Simulation summary

1. C15H16N2O6 (P21): r2SCAN+rVV10 volume 9.0 Å³/atom
2. ordered Mg$_{0.5}$Cd$_{0.5}$Sc$_{4}$Zr (I4/mmm, #139), (110) in-plane biaxial strain of +1.6%: DFT (PBEsol) volume 23.2 Å³/atom
3. Y$_{3}$Se$_{2}$S$_{2}$ (C2/m, #12): r2SCAN+rVV10 volume 25.8 Å³/atom
4. kesterite Cu$_{2}$ZnGeTe$_{4}$: HSE06+D3 volume 26.1 Å³/atom
5. anglesite (lead sulfate): HSE06+D3 (remark: D3 may have made this false) volume 13.6 Å³/atom
6. chalcopyrite copper gallium sulfide: HSE06 hybrid DFT volume 19.0 Å³/atom; vs measured: volume = 18.75 Å³/atom (diffraction)
7. Rb$_{3}$GeTe$_{3}$ (C2/c, #15): r2SCAN+rVV10 volume 39.7 Å³/atom
8. Na$_{2}$HgSe$_{2}$ (I4/mmm, #139), (001) in-plane biaxial strain of +1.6%: PET-OMat-S (machine-learned potential) volume 31.5 Å³/atom
9. GaO (gallium monoxide) (Immm, #71), at 8 GPa: PET-OMAD-S (machine-learned potential) volume 12.5 Å³/atom
10. LaCo$_{2}$AsN (Cmcm, #63): r2SCAN meta-GGA volume 14.6 Å³/atom
11. CdAlAsS (Pca21): r2SCAN meta-GGA volume 23.9 Å³/atom
12. NiMn$_{4}$O$_{5}$ (I4/m, #87): r2SCAN+U volume 10.6 Å³/atom
13. ordered W$_{0.5}$Mo$_{0.5}$Si$_{1.75}$Ge$_{0.25}$ (I4mm, #107), at 4.5 GPa: optPBE-vdW volume 13.7 Å³/atom
14. Ca$_{2}$Cu$_{9}$Au (P$\bar{6}$m2, #187): r2SCAN meta-GGA volume 15.3 Å³/atom
15. CaBiInBr$_{6}$ (P$\bar{3}$1c, #163): r2SCAN+rVV10 volume 36.0 Å³/atom
16. Ti3S2Se4 (P3m1): BEEF-vdW volume 23.0 Å³/atom
17. K2ZnO2 (Ibam): r2SCAN meta-GGA volume 16.7 Å³/atom
18. RbHg$_{5}$Br$_{11}$ (C2/m, #12): r2SCAN+rVV10 volume 31.6 Å³/atom
19. ordered Sn$_{0.5}$Ge$_{0.5}$Se$_{0.5}$Te$_{0.5}$ (P4mm, #99), at 1.5 GPa: r2SCAN meta-GGA (remark: doubtful: the cell's symmetry or starting geometry may have kept it from a lower structure) volume 27.3 Å³/atom
20. WPd7 (Fm-3m): DFT (PBEsol) volume 14.6 Å³/atom
21. SrMn$_{2}$P$_{2}$ (P$\bar{3}$m1, #164): HSE06 hybrid DFT (remark: doubtful: it relaxed to a cell whose proportions differ from the given one's by over 8%) volume 22.6 Å³/atom
22. CS$_{14}$ (R$\bar{3}$m, #166), at 0.5 GPa: r2SCAN+D3(BJ)-ATM volume 24.8 Å³/atom; vs measured: CS14 (R-3m) at ambient pressure: volume = 25.30 Å³/atom (diffraction)
23. TaTiRu$_{4}$Rh$_{2}$ (P4/mmm, #123): DFT-LDA volume 13.8 Å³/atom
24. Sr$_{5}$Bi$_{2}$ (C2/c, #15): r2SCAN+rVV10 volume 42.6 Å³/atom
25. Sm5Ga3 (P4/ncc): r2SCAN meta-GGA volume 27.1 Å³/atom; vs measured: volume = 26.99 Å³/atom (293 K, diffraction)
26. Sb$_{7}$O$_{5}$F$_{11}$ (C2, #5): DFT (PBEsol) volume 14.6 Å³/atom
27. CuP$_{4}$ (P2$_{1}$/c, #14): r2SCAN meta-GGA volume 16.8 Å³/atom
28. alpha-aluminum arsenate: r2SCAN+rVV10 volume 13.3 Å³/atom; vs measured: volume = 13.63 Å³/atom (293 K, diffraction)
29. Zn29SiTe24S6 (P1): HSEsol volume 26.0 Å³/atom
30. CaNiCl$_{4}$ (I4/mcm, #140): AM05 volume 21.9 Å³/atom
31. HfFe4Ge2 (P42/mnm): r2SCAN meta-GGA volume 13.9 Å³/atom
32. DyNiGe$_{3}$ (Cmmm, #65): r2SCAN meta-GGA volume 17.7 Å³/atom